With r²SCAN+rVV10, we obtain for C<sub>5</sub>H<sub>12</sub>S<sub>4</sub> (I-4, no. 82) a volume of 11.3 Å³ per atom.
Calculations on Cs<sub>2</sub>Au<sub>3</sub>Sb<sub>4</sub> (Fmmm, no. 69) with r²SCAN+rVV10 yield a volume of 34.0 Å³ per atom.
With r²SCAN+D3(BJ), we obtain for 2Ha-TaSe<sub>2</sub> (uniaxially strained by -1% along [11-20]) a volume of 22.1 Å³ per atom. Experiment gives unstrained TaSe2 (P63/mmc) a volume of 21.58 Å³/atom (diffraction).
With LAK, we obtain for TiVN<sub>2</sub> (R-3m, no. 166) (1:1 superlattice) a volume of 9.3 Å³ per atom.
Calculations on Sr12P5N2 (C2/m) with r²SCAN+rVV10 yield a volume of 31.1 Å³ per atom.
Calculations on YMoSe<sub>3</sub> (C2/m, no. 12) with r²SCAN+rVV10 yield a volume of 23.6 Å³ per atom.
Calculations on MnCo<sub>5</sub> (Cmmm, no. 65) with r2SCAN meta-GGA yield a volume of 11.3 Å³ per atom.
Calculations on Ca3Ag2 (P-3m1) with PET-MAD-S 1.6 (machine-learned potential) yield a volume of 29.7 Å³ per atom.
Calculations on Hf<sub>2</sub>FeGe (P2<sub>1</sub>/m, no. 11) with r2SCAN meta-GGA yield a volume of 17.5 Å³ per atom.
Calculations on Ca<sub>5</sub>Bi<sub>2</sub>As<sub>2</sub> (Cmce, no. 64) with r²SCAN+rVV10 yield a volume of 28.8 Å³ per atom.
Calculations on C<sub>8</sub>H<sub>8</sub>Br<sub>2</sub>N<sub>2</sub>OSTe (P-1, no. 2) with r²SCAN+rVV10 yield a volume of 12.6 Å³ per atom. In the lab, it shows a volume of 13.19 Å³/atom (173 K, diffraction).
Calculations on WCuAl (P3112) with EAM (force field) yield a volume of 15.5 Å³ per atom.
With r²SCAN+U, we obtain for Hg4NiF10 (C2/m) a volume of 13.6 Å³ per atom.
Calculations on Zr4Fe3Ru (P4/mmm) with r2SCAN meta-GGA yield a volume of 16.5 Å³ per atom.
With r2SCAN meta-GGA, we obtain for SrSnF<sub>6</sub> (P312, no. 149) a volume of 17.1 Å³ per atom.
With r2SCAN meta-GGA, we obtain for Mg2BN2I (C2/c) a volume of 16.5 Å³ per atom.
With PET-OMat-S (machine-learned potential), we obtain for CaMgGeSiN<sub>4</sub> (I-4, no. 82) (1:1 superlattice) a volume of 12.2 Å³ per atom.
Calculations on Ti<sub>3</sub>AuC (P2<sub>1</sub>/m, no. 11) with r2SCAN meta-GGA yield a volume of 14.5 Å³ per atom.
Calculations on rock salt YbSe (Fm-3m, no. 225) with PBE+D3 yield a volume of 23.8 Å³ per atom. In the lab, it shows a volume of 22.67 Å³/atom (diffraction).
With GGA-PBEsol, we obtain for CsUTiTe5 (Pmma) (+0.8% biaxial strain in the (001) plane) a volume of 32.3 Å³ per atom.
With r²SCAN+rVV10, we obtain for C15 LaCo2 (Fd-3m) a volume of 16.1 Å³ per atom.
Calculations on RuF2I2 (Cmmm) with rVV10 yield a volume of 22.0 Å³ per atom.
Calculations on Gd-211 (BaGd<sub>2</sub>CuO<sub>5</sub>) with HSEsol yield a volume of 13.7 Å³ per atom. As measured, BaGd2CuO5 (Pnma) has a volume of 14.16 Å³/atom (diffraction).
With rev-vdW-DF2, we obtain for In<sub>2</sub>Sb<sub>2</sub>B<sub>3</sub>N<sub>3</sub>Te<sub>6</sub> (P3, no. 143) a volume of 24.4 Å³ per atom.
Calculations on LiAgTe (F-43m, no. 216) with r²SCAN+rVV10 yield a volume of 23.5 Å³ per atom.
With r²SCAN+SOC, we obtain for ZrO<sub>2</sub> (Pbca, no. 61) a volume of 13.3 Å³ per atom. In experiments on ZrO2 (P21/c), the volume is 11.88 Å³/atom (diffraction).
With r²SCAN+U, we obtain for BaDyCo<sub>4</sub>O<sub>7</sub> (Cmc2<sub>1</sub>, no. 36) a volume of 13.7 Å³ per atom.
Calculations on ceria (CeO2) (Fm-3m) (+0.75% uniaxial strain along [001]) with r2SCAN meta-GGA yield a volume of 13.4 Å³ per atom. As measured, unstrained CeO2 (Fm-3m) has a volume of 13.19 Å³/atom (295 K, diffraction).
With r2SCAN meta-GGA, we obtain for In2AsBi (I-42d) a volume of 33.1 Å³ per atom.
Calculations on SrHCl (P4/nmm, no. 129) with r²SCAN+rVV10 yield a volume of 19.2 Å³ per atom. When it is measured, the volume is 19.50 Å³/atom (diffraction).
With r2SCAN meta-GGA, we obtain for Zr<sub>2</sub>Mn<sub>2</sub>GaGeC<sub>2</sub> (P3m1, no. 156) (2:2 superlattice) (remark: doubtful) a volume of 14.5 Å³ per atom.
Calculations on Ba5Au3 (I4/mcm) with r2SCAN meta-GGA yield a volume of 38.3 Å³ per atom.